DFT results

According to r²SCAN, Ga1 Pt2 Si1 Y1 in P4/nmm has a volume of 18 Å³/atom.

According to r²SCAN, Sr2Al2Si in C2/m has a permittivity at 633 nm (ε1) of 4.5 and a permittivity at 633 nm (ε2) of 16.

According to r²SCAN, wurtzite aluminum monophosphide in P63mc has an electron Frohlich coupling of 0.306, an electron polaron binding of 19 meV, an electron polaron mass of 0.35 m_e, a hole Frohlich coupling of 0.411, a hole polaron binding of 25 meV and a hole polaron mass of 1.0 m_e.

According to r²SCAN, MgS in P63mc has an electron Frohlich coupling of 0.895, an electron polaron binding of 49 meV, an electron polaron mass of 0.33 m_e and a mean longitudinal polar phonon of 54 meV.

According to r²SCAN+rVV10, ordered Cs2Te1.5S1.5 in P21/m has an energy of formation of -1.0 eV/atom.

At the r²SCAN+rVV10 level, Br4 Ca1 Tl2 in Pbam shows a nearest neighbours (Ca–Br) of 2.85 Å and a nearest neighbours (Tl–Br) of 3.25 Å.

At the r²SCAN+rVV10 with HSE06 band edges level, interstitial H in Ca3AsCl3 in Pm-3m (in the growth that favours it most) (remark: further charges may be stable) shows a formation energy with Fermi level in mid gap of 1.83 eV.

At the r²SCAN level, Co1 Ir5 Ti6 in Cmmm shows a sizes of spin moments (with spin-orbit coupling, Co) of 1.68 μB.

At the r²SCAN+rVV10 level, the (11-20) facet of ordered Mg0.125Hg0.875Te in R3m shows a surface energy of 0.3 J/m2.

At the r²SCAN level, the (001) surface of MgMo3S4 in P-1 (ending in MgS over S, from the bulk band edges) shows a surface ionization energy of 5.3 eV.

According to HSE, ordered Cs0.5K0.5AlCl4 in R-3 has a calculated least direct gap of 7.01 eV and a calculated band gap with spin-orbit coupling of 6.98 eV.

At the HSE level, BiPO4 in I41/amd shows a calculated band gap of 5.9 eV. In experiments on BiPO4 (P21/c), the optical gap is 3.8 eV (from a Tauc plot for an indirect gap, at an unstated temperature, by diffuse reflectance, on a powder).

At the r²SCAN+SOC level, ordered Cd0.5Zn0.5Se in P3m1 shows a undoped conductivity over relaxation time (a, 600 K) of 4.5e-05 ×10¹⁸ per Ω m s, a undoped conductivity over relaxation time (a, 900 K) of 0.0037 ×10¹⁸ per Ω m s, a undoped conductivity over relaxation time (c, 600 K) of 4.3e-05 ×10¹⁸ per Ω m s and a undoped conductivity over relaxation time (c, 900 K) of 0.0036 ×10¹⁸ per Ω m s.

According to r²SCAN+U, LiTlCuF6 in C2/c has an energy above hull of 18 meV/atom, a density of 5.97 g/cm³ and a formation energy with spin-orbit coupling of -2.221 eV/atom.

According to HSE06+SOC, BaMoON2 in C2221 has a undoped Seebeck coefficient (900 K) of -619 μV/K.

According to r²SCAN with HSE06 band edges, the silver self-interstitial (Ag_i) in chalcopyrite silver aluminum diselenide in I-42d (at the chemical potential limit most favorable to the defect) has a formation energy with Fermi level in mid gap of 1.13 eV.